Calculated properties

Formula	Symmetry	Case	measured	Theory	Result
Ta4CuGa	I422, No. 97	-	-	r²SCAN	energy above hull 3 meV/atom; cohesive energy 6.58 eV/atom; states at Fermi level 0.55 per eV per atom; unenhanced Sommerfeld coefficient 7.80 mJ/(mol K²); density 14.52 g/cm³; formation energy with spin-orbit coupling -0.159 eV/atom
RuSbS	P21/c	-	-	PBEsol	lowest optical phonon at the zone centre (negative if imaginary) 105.3 cm⁻¹; mean linear thermal expansion coefficient at 300 K 6.338 10⁻⁶/K; mean Grüneisen parameter at 300 K 1.406; heat capacity at constant pressure at 300 K 67.14 J/(mol K); entropy at 298.15 K 76.86 J/(mol K)
NiCoO2	R-3m, No. 166	-	-	PBEsol+DMFT	electronic heat capacity coefficient γ 11.952 mJ/(mol K²)
CrMn2Rh	P4/mmm	-	-	r²SCAN	energy above hull 47 meV/atom; cohesive energy 4.14 eV/atom; states at Fermi level 0.22 per eV per atom; unenhanced Sommerfeld coefficient 2.04 mJ/(mol K²); density 7.90 g/cm³
MgIr3Si7	R-3c, No. 167	-	-	r²SCAN	isochoric heat capacity (50 K) 41 J/(mol K); isochoric heat capacity (100 K) 118 J/(mol K); isochoric heat capacity (200 K) 206 J/(mol K); isochoric heat capacity (298 K) 239 J/(mol K); isochoric heat capacity (600 K) 265 J/(mol K); isochoric heat capacity (1000 K) 271 J/(mol K)
NaCr3O8	C2/m, No. 12	-	-	r²SCAN+U	vibrational entropy (50 K) 17 J/(mol K); vibrational entropy (100 K) 59 J/(mol K); vibrational entropy (200 K) 151 J/(mol K); vibrational entropy (298 K) 228 J/(mol K); vibrational entropy (600 K) 400 J/(mol K); vibrational entropy (1000 K) 541 J/(mol K)
CdAlAsTe	R3m, No. 160	-	-	PET-OMAD-S (machine-learned potential)	entropy at 298.15 K 150.60 J/(mol K)
NiIr5S8	F-43m	-	-	r²SCAN	energy above hull 80 meV/atom; cohesive energy 4.98 eV/atom; states at Fermi level 0.55 per eV per atom; unenhanced Sommerfeld coefficient 18.3 mJ/(mol K²); density 9.10 g/cm³; formation energy with spin-orbit coupling -0.412 eV/atom
Am2OI3	C2/m, No. 12	-	-	r²SCAN+rVV10	energy above hull 86 meV/atom; cohesive energy 4.10 eV/atom; states at Fermi level 0.71 per eV per atom; unenhanced Sommerfeld coefficient 10.08 mJ/(mol K²); density 7.61 g/cm³; formation energy with spin-orbit coupling -2.014 eV/atom
La2AgO2	I4/mmm	-	-	r²SCAN	energy above hull 0.0 meV/atom; cohesive energy 5.84 eV/atom; states at Fermi level 0.30 per eV per atom; unenhanced Sommerfeld coefficient 3.60 mJ/(mol K²); density 6.31 g/cm³
Ni7Pd2	P-31m	-	-	PBEsol+DMFT	electronic heat capacity coefficient γ 219.51 mJ/(mol K²)
TiN	-	-	Sommerfeld coefficient = 2.5 mJ/(mol K²) (low-temperature specific heat)	PBEsol+DMFT	electronic heat capacity coefficient γ 2.340 mJ/(mol K²)
LiAsO3	C2/c	-	-	r²SCAN	vibrational entropy (50 K) 6.0 J/(mol K); vibrational entropy (100 K) 22.5 J/(mol K); vibrational entropy (200 K) 59.0 J/(mol K); vibrational entropy (298 K) 91.0 J/(mol K); vibrational entropy (600 K) 162.0 J/(mol K); vibrational entropy (1000 K) 221.5 J/(mol K)
RuAl2	I4/mmm, No. 139	(100)-plane biaxial strain: -1.5%	-	PBEsol+DMFT	electronic heat capacity coefficient γ 0.945 mJ/(mol K²)
Co2ZrIn	P63/mmc, No. 194	-	-	r²SCAN	energy above hull 79 meV/atom; cohesive energy 4.61 eV/atom; states at Fermi level 0.51 per eV per atom; unenhanced Sommerfeld coefficient 4.84 mJ/(mol K²); density 8.35 g/cm³
Mn2P	I4/mcm, No. 140	-	Mn2P (P-62m): Sommerfeld coefficient = 23.7 mJ/(mol K²) (by adiabatic calorimetry)	PBEsol+DMFT	electronic heat capacity coefficient γ 14.910 mJ/(mol K²)
Rb2VI5Br	Fmm2, No. 42	-	-	r²SCAN+U+rVV10	energy above hull 68 meV/atom; states at Fermi level 0.40 per eV per atom; unenhanced Sommerfeld coefficient 8.46 mJ/(mol K²); density 4.60 g/cm³; formation energy with spin-orbit coupling -1.046 eV/atom
TiNbMn2	P4/mmm, No. 123	-	-	PBEsol+DMFT	electronic heat capacity coefficient γ 11.424 mJ/(mol K²)
FeTe2	C2/m, No. 12	-	FeTe2 (Pnnm): cohesive energy = 3.02 eV per atom (atomization enthalpy at 298 K, from formation enthalpy); FeTe2 (frohbergite, Pnnm): density = 8.092 g/cm³ (298 K, X-ray cell volume); FeTe2 (ε, Pnnm): formation enthalpy = -17.3 kcal/mol, or -0.25 eV/atom (298 K)	r²SCAN	energy above hull 55 meV/atom; cohesive energy 3.10 eV/atom; states at Fermi level 0.49 per eV per atom; unenhanced Sommerfeld coefficient 3.45 mJ/(mol K²); density 6.79 g/cm³; formation energy with spin-orbit coupling -0.031 eV/atom
Ti2O3	Immm, No. 71	-	Ti2O3 (R-3c): standard entropy = 77.3 J/(mol K) (298 K)	r²SCAN, harmonic	ratio of the lowest phonon gap's upper edge to its lower (1 if there is no gap) by r2SCAN 1; zero-point energy by r2SCAN 67.1 meV per atom; vibrational entropy at 298 K by r2SCAN 85.0 J/(mol K)
LuRh	Pm-3m, No. 221	-	-	PET-MAD, by thermodynamic integration	melting point by a universal potential 2226 K; heat of fusion by a universal potential 59.8 kJ/mol; change of volume on melting by a universal potential 8.6 %
InGa4P2As3	I-4m2, No. 119	-	-	r²SCAN	lowest optical phonon at the zone centre (negative if imaginary) 60.58 cm⁻¹; mean linear thermal expansion coefficient at 300 K 5.297 10⁻⁶/K; mean Grüneisen parameter at 300 K 0.712; heat capacity at constant pressure at 300 K 228.6 J/(mol K); entropy at 298.15 K 314.2 J/(mol K)
Ta3Co3Cu4	P3m1, No. 156	-	-	PBEsol+DMFT	electronic heat capacity coefficient γ 82.35 mJ/(mol K²)
ScAlTa2O8	Imm2	-	-	PBEsol	lowest optical phonon at the zone centre (negative if imaginary) 85.45 cm⁻¹; mean electronic relative permittivity 5.064; mean linear thermal expansion coefficient at 300 K 4.562 10⁻⁶/K; mean Grüneisen parameter at 300 K 1.067; heat capacity at constant pressure at 300 K 222.5 J/(mol K); entropy at 298.15 K 209.3 J/(mol K)